DFT results

At the r²SCAN+rVV10 shifted to the HSE06 gap level, SnMn2S6 [C2/m, #12] shows a refractive index at long wavelengths of 3.43, an electronic permittivity of 11.8, a refractive index at 589 nm of 4.19, a birefringence at long wavelengths of 0.606, a birefringence at 589 nm of 0.983 and an onset of direct absorption at 1 per μm of 1.40 eV.

At the r²SCAN+rVV10 level, MgLiRbBr4 [P21/m, #11] shows an energy above hull of 67 meV/atom, a cohesive energy of 3.21 eV/atom and a density of 3.39 g/cm³.

At the DFT-HSE06 level, Hg3MgTe4 [P-43m, #215] shows a calculated band gap of 0.77 eV.

At the HSE06+D3(BJ) level, 1T-NbS2 shows a calculated band gap of 0.00 eV. In experiments on NbS2 (P63/mmc), the band gap is 0 eV (a metal, no gap).